{"compound": "MgGa2SnAs4", "space_group": "I-42m", "system": "(102) surface", "method": "r²SCAN+rVV10", "surface energy [J/m²]": 0.79}
{"compound": "C49 ZrSi₂ (021)/monoclinic ZrSe₃ (001)", "method": "r²SCAN+rVV10", "remark": "this method failed a lab check: work of separation", "ideal work of separation (W_sep) [J/m²]": 0.74}
{"compound": "RbLaS2", "space_group": "R-3m", "method": "r²SCAN+rVV10 shifted to the HSE06 gap", "static refractive index n(0)": 2.12, "high-frequency relative permittivity": 4.48, "refractive index at 589 nm": 2.21, "Δn (long-wavelength limit)": 0.104, "optical birefringence at 589 nm": 0.127, "reciprocal dispersive power": 15}
{"compound": "monoclinic C1 Ca1 F1", "space_group": "#12", "method": "r2SCAN meta-GGA", "average atomic basin volume of calcium from Bader analysis [Å3]": 12.1, "average atomic basin volume of carbon from Bader analysis [Å3]": 17.5, "average atomic basin volume of fluorine from Bader analysis [Å3]": 13.9}
{"compound": "monoclinic H1 Li1 O3 P1 Tl1", "space_group": "#5", "method": "r²SCAN+rVV10", "Bader partial charge averaged over Li sites [e]": 0.90, "Bader partial charge averaged over Tl sites [e]": 0.78, "Bader partial charge averaged over H sites [e]": -0.61, "Bader partial charge averaged over P sites [e]": 3.66, "Bader partial charge averaged over O sites [e]": -1.58}
{"compound": "monoclinic Ag1 Cu2 O10 S2", "space_group": "#12", "method": "r2SCAN meta-GGA", "electric field gradient Vzz at Ag [×10²¹ V/m²]": -1.64, "(Vxx − Vyy)/Vzz at the Ag site": 0.09, "electric field gradient Vzz at Cu [×10²¹ V/m²]": -16.1, "(Vxx − Vyy)/Vzz at the Cu site": 0.21, "size of the Cu NMR quadrupolar coupling CQ [MHz]": 85.6, "highest-frequency Cu NQR line [MHz]": 43.1}
{"compound": "tetragonal Au4 Ge1 Sr5", "space_group": "#123", "method": "r2SCAN meta-GGA", "electron occupation of the 5d subshell per gold atom": 9.9, "occupied Au 5d band center relative to the Fermi level [eV]": -4.58, "electron occupation of the 4s subshell per germanium atom": 1.8, "occupied Ge 4s band center relative to the Fermi level [eV]": -7.89, "electron occupation of the 4p subshell per germanium atom": 3.7, "occupied Ge 4p band center relative to the Fermi level [eV]": -1.48}
{"compound": "orthorhombic Hg2 Mg1 S3", "space_group": "#44", "system": "substitutional lithium on the mercury site (LiHg)", "method": "HSE06 hybrid DFT", "E(+/-) - E_VBM [eV]": 0.20, "E_CBM - E(+/-) [eV]": 1.34}
{"compound": "rhombohedral Ga1 La1 Pd1 Sn1", "space_group": "#160", "method": "DFT-LDA", "density of states within about 0.2 eV of the Fermi energy [states/eV per atom]": 0.492, "average vF [10⁵ m/s]": 5.152}
{"compound": "zinc-blende InP", "space_group": "F-43m", "system": "Be on In's site next to N on P's site", "method": "HSE06 hybrid DFT", "metastable E(2+/+) - E_VBM [eV]": 0.74, "metastable E_CBM - E(2+/+) [eV]": 0.61}
{"compound": "tetragonal Au2 Mg1 Ni1", "space_group": "#119", "method": "r2SCAN meta-GGA", "elastic stiffness C11 [GPa]": 170, "elastic stiffness C12 [GPa]": 126, "elastic stiffness C13 [GPa]": 113, "elastic stiffness C33 [GPa]": 192, "elastic stiffness C44 [GPa]": 53.7, "elastic stiffness C66 [GPa]": 75.3}
{"compound": "orthorhombic H1 Li1 O7 Sr1 Ta2", "space_group": "#40", "method": "r2SCAN meta-GGA", "remark": "has imaginary modes; without LO-TO splitting", "maximum zone-center phonon frequency (no LO-TO splitting) [cm^-1]": 3676, "lab value": "highest zone-centre phonon 3495 cm⁻¹ (powder, Raman spectroscopy)"}
{"compound": "gamma-InSe", "system": "hydrogen at an interstitial site (Hᵢ), optimal growth conditions for forming the defect", "method": "r²SCAN+rVV10 with HSE06 band edges", "defect formation energy ΔHD,q (q = 0, EF = EV) [eV]": 2.23, "defect formation energy ΔHD,q (q = -1, EF = EV) [eV]": 2.55}
{"compound": "Zr4O5N2", "space_group": "I4cm", "system": "holes", "method": "HSE06 with spin–orbit coupling", "peak τ-scaled power factor σS²/τ at 300 K [×10¹⁰ W/(m K² s)]": 16, "peak τ-scaled power factor σS²/τ at 600 K [×10¹⁰ W/(m K² s)]": 26, "peak τ-scaled power factor σS²/τ at 900 K [×10¹⁰ W/(m K² s)]": 28}
{"compound": "orthorhombic CH₃N₅OZn", "space_group": "#57", "method": "r²SCAN+rVV10", "formation energy relative to the convex hull [meV per atom]": 152, "cohesive energy Ec [eV/atom]": 4.24, "ρ [g cm⁻³]": 2.62}
{"compound": "monoclinic Cd2 Mg1 Te3", "space_group": "#9", "method": "r²SCAN+rVV10", "maximum acousto-optic figure of merit M2 for longitudinal waves [10⁻¹⁵ s³/kg]": 8.76, "Brillouin figure (n⁷p²/ρv)_max [10⁻⁹ m² s/kg]": 24.8, "pressure coefficient of the mean refractive index [10⁻³ per GPa]": -2.53, "largest stress-optical coefficient [per TPa]": 46.2}
{"compound": "orthorhombic Au2 Bi1 Cs4 P1", "space_group": "#38", "method": "r²SCAN+rVV10 shifted to the HSE06 gap", "static refractive index n(0)": 2.69, "high-frequency relative permittivity": 7.22, "refractive index at 589 nm": 3.25, "Δn (long-wavelength limit)": 0.497, "optical birefringence at 589 nm": 1.335, "direct absorption onset at α = 1 μm⁻¹ [eV]": 1.73}
{"compound": "orthorhombic As1 Se1 Zr1", "space_group": "#71", "method": "r2SCAN meta-GGA", "size of the As NMR quadrupolar coupling CQ [MHz]": 158, "highest-frequency As NQR line [MHz]": 81.0, "electric field gradient Vzz at Se [×10²¹ V/m²]": 0.92, "(Vxx − Vyy)/Vzz at the Se site": 0.67}
{"compound": "hexagonal Co1 S1", "space_group": "#176", "method": "r2SCAN meta-GGA", "K/μ": 1.00, "speed of sound (longitudinal) [km s⁻¹]": 3.82, "transverse sound velocity [km s⁻¹]": 2.50, "Debye sound velocity vD [km s⁻¹]": 2.74, "Debye temperature [K]": 308, "κph,min [W m-1 K-1]": 0.70}
{"compound": "orthorhombic Bi4 Sb1 Sr2", "space_group": "#69", "method": "r²SCAN+rVV10", "width of the hyperbolic frequency range [eV]": 0.00, "avg. Im ε_inter for λ from 800 to 2500 nm": 42}
{"compound": "rhombohedral Ag1 Cu1 F6", "space_group": "#148", "method": "r2SCAN meta-GGA", "n-type DOS effective mass [m0]": 7.7, "effective conduction band density of states (300 K) [cm^-3]": 5.3e+20, "separation between the lowest conduction band and the next one of the same spin [eV]": 0.00, "energy separation to the opposite-spin conduction band minimum [eV]": 0.28, "effective hole mass [m0]": 2.1, "DOS effective mass m*_DOS (holes) [m0]": 3.7}
{"compound": "La2SnO2S3", "space_group": "Pnma", "method": "r2SCAN meta-GGA", "elastic stiffness C11 [GPa]": 143, "elastic stiffness C12 [GPa]": 47.1, "elastic stiffness C13 [GPa]": 30.8, "elastic stiffness C22 [GPa]": 108, "elastic stiffness C23 [GPa]": 44.0, "elastic stiffness C33 [GPa]": 125}
{"compound": "monoclinic Au2 Pd3 Sc2", "space_group": "#12", "method": "r2SCAN meta-GGA", "ρλ figure of merit along the worst transport axis [×10⁻¹⁶ Ω m²]": 24.8}
{"compound": "triclinic Mg8 Sn1 Te12 Zn3", "space_group": "#1", "method": "r²SCAN+rVV10", "ρ [g cm⁻³]": 4.34, "energy relative to competing phases [meV per atom]": 56, "cohesive energy Ec [eV/atom]": 3.00}
{"compound": "tetragonal Ag2 Cu1 P1 Se4", "space_group": "#82", "method": "r2SCAN meta-GGA", "volume per atom [Å³/atom]": 23.3}
{"compound": "monoclinic Ag1 Mg4 Sn1", "space_group": "#15", "method": "r2SCAN meta-GGA", "distance between the nearest magnesium and silver atoms [Å]": 2.76, "distance between the nearest magnesium and tin atoms [Å]": 2.94}
{"compound": "fcc Cu (110)/monoclinic HfS₃ (001) stack", "method": "r²SCAN+rVV10 with HSE06 band edges", "remark": "this method failed a lab check: a barrier's change between two metals on one substrate", "ΦBn [eV]": 0.557, "ΦBp [eV]": 1.38}
{"compound": "cubic Pb1 S2", "space_group": "#205", "method": "r²SCAN+rVV10", "energy spacing of the two uppermost valence bands [eV]": 0.00}
{"compound": "Im-3m Mo(100) on P42/mnm MnF2(100)", "method": "r²SCAN+rVV10", "minimum interfacial distance [Å]": 2.06, "potential step due to the interface dipole [eV]": -1.55}
{"compound": "RbAuNpS3", "space_group": "Cmcm", "method": "r²SCAN+rVV10", "Bader partial charge averaged over Rb sites [e]": 0.83, "Bader partial charge averaged over Au sites [e]": -0.01, "Bader partial charge averaged over Np sites [e]": 2.00, "Bader partial charge averaged over S sites [e]": -0.94}
{"compound": "Na2BiCrF8", "space_group": "Cmmm", "method": "r²SCAN+U", "electric field gradient Vzz at Na [×10²¹ V/m²]": 0.34, "(Vxx − Vyy)/Vzz at the Na site": 0.54, "size of the Na NMR quadrupolar coupling CQ [MHz]": 0.844, "highest-frequency Na NQR line [MHz]": 0.442, "electric field gradient Vzz at Bi [×10²¹ V/m²]": 38.7, "(Vxx − Vyy)/Vzz at the Bi site": 0.92}
{"compound": "CaB2C14", "space_group": "Cmm2", "method": "r2SCAN meta-GGA", "E_form [eV/atom]": -0.09}